First-principles data

SnGe3Si4 (I-42m) by r²SCAN with the gap of HSE06, with independent particles -> film k at 365 nm 2.01, film refractive index at 365 nm 4.57
Cs6O2BrCl (R3) by r²SCAN+rVV10 -> mean atomic volume 36 Å³ per atom
rock salt ThC by r2SCAN -> incompressibility 139 GPa; vs observed: bulk modulus = 147 GPa (for a composition of about ThC₀.₉₅, at 300 K, by x-ray diffraction under pressure, on a powder)
europium hafnium sulfide EuHfS3 (Pnma, #62) by r2SCAN -> incompressibility 78 GPa
GaAlSb2 (R3m) by PET-MAD-S 1.6 (machine-learned potential) -> mean atomic volume 29 Å³ per atom
(110) L12 Pt3In surface, top layer half a layer of PtIn, then 2 Pt by r2SCAN -> work function 4.8 eV
(110) chalcopyrite ZnSnP2 surface (I-42d, #122) by r²SCAN+rVV10 -> surface formation energy 1.0 J/m2
magnesium iridium boride MgIr3B (R-3m, #166) by r2SCAN -> mean atomic volume 14 Å³ per atom
cesium cadmium chloride Cs3CdCl5 (I4/mcm, #140), mobile holes (h⁺) by r²SCAN+SOC (remark: The holes are so heavy that they may hop rather than move in bands, which the calculation assumes) -> Seebeck coefficient (1e+18 cm⁻³ doping, 900 K) 803 μV K⁻¹, Seebeck coefficient (1e+19 cm⁻³ doping, 900 K) 605 μV K⁻¹, Seebeck coefficient (1e+20 cm⁻³ doping, 900 K) 406 μV K⁻¹, Seebeck coefficient (1e+21 cm⁻³ doping, 900 K) 204 μV K⁻¹
niobium aluminum nitride Nb2AlN (P63/mmc, #194) by r2SCAN -> mean atomic volume 14 Å³ per atom
cobalt niobium sulfide CoNb2S6 (P-1, #2), at 600 K by r²SCAN+rVV10 -> median heat-carrier speed in the least thermally conductive direction 1.6 km s⁻¹, median phonon lifetime (heat-carrying modes, minimum-κ direction) 19 ps
GeSiON2 (Cm, #8) by r2SCAN (remark: signs depend on the cell's orientation) -> electro-optic tensor element r62 -0.40 pm/V, electro-optic tensor element r21 -0.29 pm/V, electro-optic tensor element r53 0.29 pm/V, electro-optic tensor element r31 0.02 pm/V
KNi2Sb2P2 (Immm, #71) by PBEsol -> elastic-constant Debye temperature TD 264.8 K
AuZnGe (F-43m), Cd substituting for Au, 1 in 8 by r2SCAN -> DOS near EF (about ±0.4 eV) 0.269 states/eV per atom
La2CoGeO6 (P21/c, #14), at 300 K by r²SCAN+U -> phonon frequency at 50% of cumulative κ_lat (grain size 100 nm) 66 1/cm, phonon frequency at 90% of cumulative κ_lat (grain size 100 nm) 276 1/cm
K3VO3S (P21/m, #11), O_i defect by HSE06 (remark: further charges may be stable) -> (+/0) level relative to the valence band maximum 0.71 eV, (+/0) level's depth below the conduction band minimum 3.62 eV, (0/2-) level relative to the valence band maximum 3.24 eV, (0/2-) level's depth below the conduction band minimum 1.09 eV
LiTl2MnF6 (I4/mmm) by r²SCAN+SOC -> magnetocrystalline anisotropy constant 0.79 MJ/m³, magnetocrystalline energy 0.70 meV per magnetic atom, μ₀H_a 6.0 T, magnetic hardness parameter √(K/(μ₀M_s²)) 3.02, theoretical limit of the magnetic energy product (BH)_max 22 kJ/m³, spin contribution to the magnetization 0.33 T
Rb5RhTeO2 (P4/mmm, #123), on the lattice of Rb5RhSeO2 by r2SCAN -> elastic tensor component C44 8.43 GPa, maximum local spin moment 1.379 μB, Poisson's ratio νH in the Hill approximation 0.316, vL (polycrystal) 3.277 km s⁻¹, speed of sound (shear waves, polycrystal) 1.701 km s⁻¹, elastic-constant Debye temperature TD 177.8 K
Gd2O2Te (I4/mmm, #139) by r2SCAN -> incompressibility 82 GPa
CsNO3 (Pmmn, #59) by r2SCAN -> stiffness coefficient c44 15.2 GPa, stiffness coefficient c55 9.4 GPa, stiffness coefficient c66 4.7 GPa
fcc lead(100)/tetragonal niobium arsenide (001) junction by r²SCAN+rVV10 -> minimum atom–atom distance between film and substrate 3.13 Å
magnesium indium molybdenum fluoride MgInMoF6 (P-31c, #163) by r²SCAN+U -> Weiss temperature -0.16 K
calcium nickel germanide CaNi3Ge2 (P63/mmc, #194) by r2SCAN -> Im ε_inter at ħω = 3 eV 8.4, Im ε_inter at ħω = 5 eV 7.0
Hf-Ti-Mo-Ni compound HfTiMoNi (P4mm, #99), (110)-oriented surface, 4.5 Å film by HISS+SOC (remark: doubtful: it includes the strain energy of another functional's geometry) -> surface formation energy 2.2 J/m2